Calculated properties

formula  symmetry  functional  rigidity modulus [GPa]  E [GPa]  Poisson's ratio  density [g/cc]  bulk modulus under hydrostatic loading [GPa]  AU  observed
laurionite-type lead hydroxyiodide  -  r²SCAN  11.2  29.1  0.30  6.59  24.5  0.20  density 6.827 g/cm³ (iodolaurionite, single crystal, 288 K, specific gravity)
ErBi  Fm-3m  r²SCAN+rVV10  40.1  99.2  0.24  10.4  63.3  1.1  -
BaLaPd2Ga2  P-3m1  r²SCAN  11.1  31.5  0.41  6.95  58.1  0.37  -
rutile-type chromium dioxide  -  r²SCAN+U  119  307  0.29  4.90  242  2.0  density 4.89 g/cm³ (tetragonal, 298 K), bulk modulus 235 GPa (powder, high-pressure X-ray diffraction)